Computed values

LuScTa<sub>2</sub>O<sub>8</sub> (P2, No. 3) was studied in LDA (remark: doubtful: it includes the strain energy of another functional's geometry), where its ScTaO<sub>4</sub>–LuTaO<sub>4</sub> mixing energy (P2/c endmembers as reference) equals 15.05 meV/atom.

La2Ag3Sn2 (C2/m) was studied in r2SCAN (remark: metallic, and in good metals electrons carry most of the heat), where its B/G equals 2.94, its P-wave velocity V<sub>P</sub> equals 3.52 km s⁻¹, its shear-wave speed c<sub>s</sub> equals 1.70 km s⁻¹, its Debye sound velocity v<sub>D</sub> equals 1.91 km s⁻¹, its Debye temperature (Θ<sub>D</sub>) equals 194 K and its minimum lattice thermal conductivity κ<sub>min</sub> equals 0.45 W/(m K).

Within PET-MAD-S 1.6 (machine-learned potential), Ti<sub>6</sub>N<sub>6</sub>TeS<sub>2</sub> (P-31m, No. 162) is found to have a lowest optical-branch frequency at the BZ center (negative for an imaginary mode) of -127.5 cm^-1.

pyrite-type cobalt phosphosulphide was studied in r2SCAN, where its P–S nearest-neighbor distance equals 2.15 Å and its Co–P nearest-neighbor distance equals 2.25 Å.

Within r2SCAN + spin-orbit coupling, LuSeCl (Pmmn, No. 59) is found to have an energy separation of the spin-split valence bands of 0.00 meV, a valence-band spin-splitting strength α<sub>v</sub> of 0.00 eV Å, a magnitude of the conduction-band spin splitting of 0.00 meV and a spin-splitting coefficient α<sub>CB</sub> of 0.00 eV Å.

Sr<sub>2</sub>ZnMnO<sub>2</sub>S<sub>2</sub> (P3m1, No. 156) (at 300 K) was studied in r2SCAN, where its median heat-carrier MFP equals 28 nm, its median velocity of the phonons responsible for heat conduction equals 2.5 km s⁻¹ and its median τ of heat-carrying phonons equals 9.3 ps.

Within r2SCAN+U+rVV10, Cs3Cu2CdCl9 (C2/m) is found to have a cell volume per atom of 26.1 Å³ per atom.

CsUO<sub>3</sub>Cl (P2<sub>1</sub>/m, No. 11) was studied in r2SCAN, where its n(Cs 5p) per atom summed over filled states equals 6.0, its normalized first moment of the occupied Cs 5p projected density of states about the VBM equals -6.57 eV, its n(U 6d) per atom summed over filled states equals 1.7, its normalized first moment of the occupied U 6d projected density of states about the VBM equals -3.37 eV, its n(U 5f) per atom summed over filled states equals 2.6 and its normalized first moment of the occupied U 5f projected density of states about the VBM equals -1.99 eV.

ordered Mg<sub>0.25</sub>Hg<sub>0.25</sub>Zn<sub>0.5</sub>Se (I-42m, No. 121) was studied in r2SCAN+rVV10, where its a-axis lattice thermal conductivity at 300 K (r2SCAN, phonon BTE) equals 2.58 W/(m K), its b-axis lattice thermal conductivity at 300 K from the Boltzmann transport equation with r2SCAN equals 2.58 W/(m K), its κ<sub>L</sub> along c at 300 K (r2SCAN-BTE) equals 1.97 W/(m K), its Λ at κ<sub>cum</sub>/κ<sub>L</sub> = 0.5 (r2SCAN phonon BTE, 300 K) equals 18.6 nm, its r2SCAN-BTE orientationally averaged lattice thermal conductivity at 300 K in the isotopically pure limit equals 2.43 W/(m K) and its r2SCAN BTE 4ph share of heat-carrying phonon scattering at T = 300 K equals 26.0 %.

Within r2SCAN, Sc<sub>3</sub>Pd<sub>4</sub>Al<sub>2</sub> (P-3m1, No. 164) is found to have an ε″ (interband, 0.5 eV) of 103, an ε″ (interband, 0.75 eV) of 71, an ε″ (interband, 1 eV) of 38, an ε″ (interband, 1.25 eV) of 32, an ε″ (interband, 1.5 eV) of 20 and an ε″ (interband, 2 eV) of 11.

Within vdW-DF-cx, marcasite-type chromium diantimonide is found to have a longitudinal sound speed of 4.43 km s⁻¹, a transverse elastic wave velocity of 2.60 km s⁻¹ and a Debye temperature (Θ<sub>D</sub>) of 302 K. When it is measured, the Debye temperature is 281 K (orthorhombic marcasite, single crystal, calorimetric, heat capacity).

strontium zirconium trioxide (P4mm, No. 99) was studied in r2SCAN, where its static relative permittivity equals 104.0. Experiment gives SrZrO3 (Pnma) a static permittivity of 30 (ceramic, at 7 GHz).